First-principles data

r²SCAN+rVV10 gives KIBr (C2/m) a calculated bandgap energy of 2.12 eV.

an optimally tuned hybrid with spin-orbit coupling gives AlBF2O3Sr (#190) a calculated bandgap energy of 10.36 eV.

HSE gives I6MnSbTl (#149) a calculated bandgap energy of 2.62 eV.

HSE predicts that O12Pu3Rb5 (#189) has a calculated bandgap energy of 0.00 eV.

HSE gives KGaGeSeS3 (P1) a calculated bandgap energy of 3.46 eV.

HSE06+D3 gives zinc-blende BP (#216) a calculated bandgap energy of 1.91 eV. Experiment gives it a band gap of 2.0 eV (adamantine, 300 K).

HSE predicts that GaLa2N3 (#15) has a calculated bandgap energy of 2.64 eV.

WC gives AgK4Na3O4 (#121) a calculated bandgap energy of 1.46 eV.

LAK gives Pb2HgSeTe2 (I4/mmm) a calculated bandgap energy of 0.00 eV.

HSE predicts that Cs2CrAs2 (Ibam) has a calculated bandgap energy of 0.00 eV.

HSEsol gives Cd4LaY (#216) a calculated bandgap energy of 0.00 eV.

HISS predicts that GeHf2 (#140) ((001)-plane biaxial strain: -3%) has a calculated bandgap energy of 0.00 eV. In the lab, unstrained GeHf2 (I4/mcm) shows a band gap of 0 eV (metallic, no gap).

r²SCAN gives Cu5Ta (#123) a calculated bandgap energy of 0.00 eV.

HSE predicts that NaCaZnScSi4O12 (C2) has a calculated bandgap energy of 6.62 eV.

HSE gives Ac2Na3Se6U (#12) a calculated bandgap energy of 1.08 eV.

HSE gives La2MoO6 (I-42m) a calculated bandgap energy of 5.18 eV. In experiments on La2MoO6 (I-42m), the band gap is 3.65 eV (powder, absorption edge from reflection spectrum).

r²SCAN predicts that CuIn2S4 (#82) has a calculated bandgap energy of 0.00 eV.

HSE predicts that S5TeZn6 (#8) has a calculated bandgap energy of 1.87 eV.

HSE gives Al2As2In3Sb3 (#8) (at a pressure of 2 GPa) a calculated bandgap energy of 1.01 eV.

r²SCAN gives Ge4Hf5Ta (#83) a calculated bandgap energy of 0.00 eV.

r²SCAN gives SnTiZr (#139) a calculated bandgap energy of 0.00 eV.

HSE gives YRuGeH (P4/nmm) a calculated bandgap energy of 0.00 eV.

r²SCAN+U gives CoNb2O6 (#12) a calculated bandgap energy of 3.31 eV.

optB88-vdW gives AsCd4I2Sb (#82) a calculated bandgap energy of 0.58 eV.